{"compound": "MgFe2SnO6", "space_group": "R3", "system": "at 600 K", "method": "r²SCAN+U", "lattice thermal conductivity along the a axis [W m⁻¹ K⁻¹]": 4.8, "κ_L,b [W m⁻¹ K⁻¹]": 4.8, "lattice thermal conductivity along the c axis [W m⁻¹ K⁻¹]": 4.9}
{"compound": "Rb6MgCl8", "space_group": "Fm-3m", "method": "r²SCAN+rVV10", "cell volume per atom [Å³ per atom]": 35}
{"compound": "manganese gallium oxide (MnGa₂O₄)", "space_group": "I-4", "method": "r²SCAN+U", "maximum phonon wavenumber [cm⁻¹]": 748, "highest LO phonon frequency at Γ [cm⁻¹]": 740, "average phonon wavenumber [cm⁻¹]": 365, "T_D derived from the average phonon frequency [K]": 700, "width of the widest forbidden frequency range between phonon bands [cm⁻¹]": 100, "vibrational energy at 0 K [meV/atom]": 67.9}
{"compound": "SrAg₂AlSi", "space_group": "Imm2", "method": "DFT-r2SCAN", "N_4d(E_F) of Sr in states/(eV·Sr atom)": 0.55, "N_4d(E_F) of Ag in states/(eV·Ag atom)": 0.047, "N_3p(E_F) of Al in states/(eV·Al atom)": 0.33, "N_3p(E_F) of Si in states/(eV·Si atom)": 0.38}
{"compound": "Ti₈Bi₂Te", "space_group": "C2/m", "method": "DFT-r2SCAN", "slope of ln(magnetic moment) vs. ln(volume)": 3.03, "bulk modulus (K) [GPa]": 101}
{"compound": "orthorhombic CuGeO3", "space_group": "Pmma", "observed": "band gap 3.5 eV (orthorhombic chain germanate, optical absorption)", "method": "DFT-HSE06", "calculated bandgap [eV]": 4.2}
{"compound": "RbSb(PO₄)₂", "space_group": "P-3", "method": "DFT-r2SCAN", "V_zz(Rb) [×10²¹ V/m²]": 5.51, "(V_xx − V_yy)/V_zz at the Rb site": 0.00, "size of the Rb NMR quadrupolar coupling C_Q [MHz]": 17.8, "highest nuclear quadrupole resonance frequency of rubidium [MHz]": 8.89, "V_zz(Sb) [×10²¹ V/m²]": -0.83, "(V_xx − V_yy)/V_zz at the Sb site": 0.00}
{"compound": "CdMn2O4", "space_group": "I41/amd", "method": "PBEsol+DMFT at 600 K", "magnetic-ion contribution to the states at the poorer edge of the DMFT gap (0 if there is no gap or a wide band sets it) [%]": 62, "average long-lived magnetic moment of the Mn atoms from DMFT [Bohr magnetons]": 3.91}
{"compound": "Co₃OF₅", "space_group": "Amm2", "method": "r²SCAN+U shifted to the HSE06 gap", "long-wavelength refractive index": 1.80, "ε_inf": 3.25, "n at 589 nm": 1.91, "long-wavelength refractive-index anisotropy": 0.449, "birefringence at a wavelength of 589 nm": 0.628, "photon energy hν at the 1 per micron onset of direct absorption [eV]": 2.86}
{"compound": "Ga₂VO₄(011) surface", "space_group": "Imma", "system": "top layer a half-occupied layer of Ga, then Ga and O", "method": "DFT-r2SCAN", "half the trace of the surface stress tensor (tensile positive) [N/m]": -0.6}
{"compound": "Ca₂ScAgTe₄", "space_group": "P2/m", "method": "TPSS", "formation enthalpy [eV/atom]": -1.2}
{"compound": "Ta6PdGa", "space_group": "Pm-3", "method": "MS-B86bl", "average DOS within approximately ±0.2 eV of the Fermi level [states/eV per atom]": 1.402}
{"compound": "GaCl", "space_group": "C2/m", "system": "sheet, 3 layers", "method": "r²SCAN+D3(BJ)", "cleaving energy [J m⁻²]": 0.2}
{"compound": "cuprous thiocyanate (CuSCN)", "space_group": "Pbca", "system": "on the r2SCAN structure", "observed": "CuSCN (rhombohedral beta-CuSCN, R3m): smallest direct gap 3.84 eV (film, UV-vis absorption)", "method": "PBE0", "calculated minimum direct band gap [eV]": 4.47}
{"compound": "Ga5As3S3", "space_group": "Pmm2", "system": "N on S's site, site 2h at 0.5 0.34 0.27", "method": "r²SCAN with HSE06 band edges", "remark": "further charges may be stable", "unpaired-electron count n_unp at a net charge of 0": 1, "unpaired-electron count n_unp at a net charge of -1": 0.00}
{"compound": "Y₂PtIn₈", "space_group": "P4/mmm", "method": "DFT-r2SCAN", "remark": "metallic, and in good metals electrons carry most of the heat", "K/G": 2.32, "longitudinal acoustic velocity [km/s]": 3.67, "sound velocity v_T (shear mode) [km/s]": 1.92, "average sound velocity [km/s]": 2.15, "Debye characteristic temperature [K]": 222, "minimal lattice thermal conductivity (k_min) [W m⁻¹ K⁻¹]": 0.50}